{"compound": "Sr4Sn2N", "space_group": "I41/amd", "method": "r²SCAN", "energy above the ground-state hull [meV/atom]": 81, "crystal binding energy relative to isolated atoms [eV per atom]": 3.37, "DOS at the Fermi level [per eV per atom]": 0.36, "γ_band [mJ/(mol K²)]": 5.88, "volumetric mass density [g/cm^3]": 4.84, "formation energy with SOC [eV per atom]": -0.729}
{"compound": "HfPd2Bi", "space_group": "P4/mmm", "method": "r²SCAN", "energy above the ground-state hull [meV/atom]": 76, "crystal binding energy relative to isolated atoms [eV per atom]": 4.77, "DOS at the Fermi level [per eV per atom]": 0.34, "γ_band [mJ/(mol K²)]": 3.20, "volumetric mass density [g/cm^3]": 12.71, "formation energy with SOC [eV per atom]": -0.528}
{"compound": "K2Be2F7", "space_group": "C2/m", "method": "r²SCAN", "energy above the ground-state hull [meV/atom]": 69, "crystal binding energy relative to isolated atoms [eV per atom]": 4.42, "DOS at the Fermi level [per eV per atom]": 0.13, "γ_band [mJ/(mol K²)]": 3.3, "volumetric mass density [g/cm^3]": 2.54}
{"compound": "zinc-blende CdTe", "space_group": "F-43m", "method": "r²SCAN", "isotropically averaged linear thermal expansion coefficient (TEC) at room temperature [ppm/K]": 5.856, "thermodynamic Grüneisen parameter γth at room temperature": 0.620, "heat capacity at constant pressure (300 K) [J/(mol K)]": 48.90, "third-law entropy at 298.15 K [J/(mol K)]": 95.20, "experimental value": "linear thermal expansion coefficient 5.1 10⁻⁶/K (zincblende, 300 K), Grüneisen parameter -0.85 (limit T to 0 K, from thermal data), heat capacity 50.2 J/(mol K) (298 K, experimental value from handbooks), standard entropy 100.4 J/(mol K) (298 K)"}
{"compound": "TaNb2W", "space_group": "Fm-3m", "method": "r²SCAN", "energy above the ground-state hull [meV/atom]": 45, "crystal binding energy relative to isolated atoms [eV per atom]": 7.21, "DOS at the Fermi level [per eV per atom]": 1.01, "γ_band [mJ/(mol K²)]": 9.52, "volumetric mass density [g/cm^3]": 13.16, "formation energy with SOC [eV per atom]": -0.002}
{"compound": "Ba(OH)2·3H2O", "space_group": "Pnma", "method": "r²SCAN+rVV10", "heat capacity at 50 K and constant volume [J/(mol K)]": 34, "heat capacity at 100 K and constant volume [J/(mol K)]": 81, "heat capacity at 200 K and constant volume [J/(mol K)]": 133, "heat capacity at 298 K and constant volume [J/(mol K)]": 168, "heat capacity at 600 K and constant volume [J/(mol K)]": 231, "heat capacity at 1000 K and constant volume [J/(mol K)]": 274}
{"compound": "Ba4Ir2O9", "space_group": "P-3m1", "method": "r²SCAN", "energy above the ground-state hull [meV/atom]": 24, "crystal binding energy relative to isolated atoms [eV per atom]": 5.27, "DOS at the Fermi level [per eV per atom]": 0.17, "γ_band [mJ/(mol K²)]": 6.0, "volumetric mass density [g/cm^3]": 7.50, "formation energy with SOC [eV per atom]": -2.092}
{"compound": "HgSnAs2", "space_group": "I-42d", "method": "r²SCAN+rVV10", "energy above the ground-state hull [meV/atom]": 18, "crystal binding energy relative to isolated atoms [eV per atom]": 2.62, "DOS at the Fermi level [per eV per atom]": 0.005, "γ_band [mJ/(mol K²)]": 0.048, "volumetric mass density [g/cm^3]": 6.93, "formation energy with SOC [eV per atom]": -0.050}
{"compound": "Ti4VCo5", "space_group": "P4/mmm", "method": "r²SCAN", "energy above the ground-state hull [meV/atom]": 3, "crystal binding energy relative to isolated atoms [eV per atom]": 5.06, "DOS at the Fermi level [per eV per atom]": 0.51, "γ_band [mJ/(mol K²)]": 12.0, "volumetric mass density [g/cm^3]": 6.82}
{"compound": "ScHf2Ni9", "space_group": "R-3m", "method": "r²SCAN", "energy above the ground-state hull [meV/atom]": 62, "crystal binding energy relative to isolated atoms [eV per atom]": 5.29, "DOS at the Fermi level [per eV per atom]": 0.81, "γ_band [mJ/(mol K²)]": 22.9, "volumetric mass density [g/cm^3]": 10, "formation energy with SOC [eV per atom]": -0.407}
{"compound": "CaAgGa", "space_group": "P-6m2", "method": "r²SCAN", "energy above the ground-state hull [meV/atom]": 46, "crystal binding energy relative to isolated atoms [eV per atom]": 3.02, "DOS at the Fermi level [per eV per atom]": 0.46, "γ_band [mJ/(mol K²)]": 3.27, "volumetric mass density [g/cm^3]": 5.42}
{"compound": "Ti2PbO2", "space_group": "I4/mmm", "method": "PBEsol+DMFT", "γel [mJ/(mol K²)]": 25.480}
{"compound": "Si0.87B0.13OxNy glass (N/(N+O) = 0.23)", "method": "r²SCAN+rVV10", "remark": "a learned potential made the glass", "vibrational entropy at room temperature [k_B per atom]": 1.54, "phonon zero-point energy [meV/atom]": 109}
{"compound": "TiVC2", "space_group": "P4/mmm", "method": "r²SCAN", "isotropically averaged linear thermal expansion coefficient (TEC) at room temperature [ppm/K]": 7.093, "thermodynamic Grüneisen parameter γth at room temperature": 1.997, "heat capacity at constant pressure (300 K) [J/(mol K)]": 71.20, "third-law entropy at 298.15 K [J/(mol K)]": 55.44}
{"compound": "ZrNi4Si2", "space_group": "P42/mnm", "method": "r²SCAN", "energy above the ground-state hull [meV/atom]": 45, "crystal binding energy relative to isolated atoms [eV per atom]": 5.47, "DOS at the Fermi level [per eV per atom]": 0.70, "γ_band [mJ/(mol K²)]": 11.55, "volumetric mass density [g/cm^3]": 7.27}
{"compound": "Cu3Al", "space_group": "P4/mmm", "method": "r²SCAN", "energy above the ground-state hull [meV/atom]": 52, "crystal binding energy relative to isolated atoms [eV per atom]": 3.97, "DOS at the Fermi level [per eV per atom]": 0.27, "γ_band [mJ/(mol K²)]": 2.52, "volumetric mass density [g/cm^3]": 7.45}
{"compound": "Zr3NiRu2", "space_group": "P4/mmm", "method": "r²SCAN", "energy above the ground-state hull [meV/atom]": 57, "crystal binding energy relative to isolated atoms [eV per atom]": 6.29, "DOS at the Fermi level [per eV per atom]": 0.38, "γ_band [mJ/(mol K²)]": 5.40, "volumetric mass density [g/cm^3]": 8.69}
{"compound": "HfZr2Ru4Ge2Si2", "space_group": "Immm", "method": "PBEsol+DMFT", "γel [mJ/(mol K²)]": 12.93}
{"compound": "Ti3CuAl2", "space_group": "P2/m", "method": "PBEsol+DMFT", "γel [mJ/(mol K²)]": 20.058}
{"compound": "KNdSiS4", "space_group": "P21", "method": "r²SCAN+rVV10", "heat capacity at 50 K and constant volume [J/(mol K)]": 46.9, "heat capacity at 100 K and constant volume [J/(mol K)]": 94.5, "heat capacity at 200 K and constant volume [J/(mol K)]": 137.2, "heat capacity at 298 K and constant volume [J/(mol K)]": 154.0, "heat capacity at 600 K and constant volume [J/(mol K)]": 168.7, "heat capacity at 1000 K and constant volume [J/(mol K)]": 172.2}
{"compound": "Y6HfTiO2", "space_group": "P4/mmm", "system": "1 + 1 superlattice", "method": "PBEsol+DMFT", "γel [mJ/(mol K²)]": 31.17}
{"compound": "B11 TiAg", "system": "+2.4% uniaxial strain along [110], other dimensions held", "method": "PBEsol+DMFT", "γel [mJ/(mol K²)]": 1.782}
{"compound": "Co4PdPt5", "space_group": "P4/mmm", "method": "r²SCAN", "energy above the ground-state hull [meV/atom]": 1, "crystal binding energy relative to isolated atoms [eV per atom]": 5.28, "DOS at the Fermi level [per eV per atom]": 0.73, "γ_band [mJ/(mol K²)]": 17.1, "volumetric mass density [g/cm^3]": 15.98, "formation energy with SOC [eV per atom]": -0.124}
{"compound": "IrPd3B2", "space_group": "C2/m", "method": "r²SCAN", "energy above the ground-state hull [meV/atom]": 45, "crystal binding energy relative to isolated atoms [eV per atom]": 5.55, "DOS at the Fermi level [per eV per atom]": 0.28, "γ_band [mJ/(mol K²)]": 4.02, "volumetric mass density [g/cm^3]": 11.64, "formation energy with SOC [eV per atom]": -0.236}
{"compound": "Ca3PdAs4", "space_group": "Immm", "method": "PBEsol+DMFT", "γel [mJ/(mol K²)]": 4.272}
{"compound": "Sc4Ir2ZnGa", "space_group": "R-3m", "method": "r²SCAN", "energy above the ground-state hull [meV/atom]": 27, "crystal binding energy relative to isolated atoms [eV per atom]": 5.16, "DOS at the Fermi level [per eV per atom]": 0.43, "γ_band [mJ/(mol K²)]": 8.08, "volumetric mass density [g/cm^3]": 8.33, "formation energy with SOC [eV per atom]": -0.824}
{"compound": "CrCo2Ni2", "space_group": "C2/m", "method": "PBEsol+DMFT", "γel [mJ/(mol K²)]": 48.650}
{"compound": "Rb3BiO3", "space_group": "P213", "method": "r²SCAN", "vib. entropy (50 K) [J/(mol K)]": 49.0, "vib. entropy (100 K) [J/(mol K)]": 114.8, "vib. entropy (200 K) [J/(mol K)]": 205.8, "vib. entropy (298 K) [J/(mol K)]": 266.0, "vib. entropy (600 K) [J/(mol K)]": 381.5, "vib. entropy (1000 K) [J/(mol K)]": 469.0}
{"compound": "MgCu5Zn7", "space_group": "Imm2", "method": "r²SCAN", "energy above the ground-state hull [meV/atom]": 26, "crystal binding energy relative to isolated atoms [eV per atom]": 2.54, "DOS at the Fermi level [per eV per atom]": 0.21, "γ_band [mJ/(mol K²)]": 6.2, "volumetric mass density [g/cm^3]": 7.49}
{"compound": "YPd2Ag3", "space_group": "P6/mmm", "method": "r²SCAN", "energy above the ground-state hull [meV/atom]": 130, "crystal binding energy relative to isolated atoms [eV per atom]": 3.84, "DOS at the Fermi level [per eV per atom]": 0.36, "γ_band [mJ/(mol K²)]": 5.04, "volumetric mass density [g/cm^3]": 9.07}
{"compound": "RbTlO2", "space_group": "R-3m", "method": "PET-OMAD-S (machine-learned potential)", "wavenumber of the lowest-lying optical phonon at the Brillouin zone centre (negative if imaginary) [cm^-1]": 71.11, "isotropically averaged linear thermal expansion coefficient (TEC) at room temperature [ppm/K]": 16.00, "CTE perpendicular to c at room temperature [ppm/K]": 16.10, "linear thermal expansion coefficient parallel to the c axis at room temperature [ppm/K]": 15.80, "thermodynamic Grüneisen parameter γth at room temperature": 1.671, "heat capacity at constant pressure (300 K) [J/(mol K)]": 92.32}
{"compound": "LaCuSi", "space_group": "I41md", "method": "r²SCAN", "energy above the ground-state hull [meV/atom]": 22, "crystal binding energy relative to isolated atoms [eV per atom]": 4.81, "DOS at the Fermi level [per eV per atom]": 0.67, "γ_band [mJ/(mol K²)]": 4.77, "volumetric mass density [g/cm^3]": 5.97}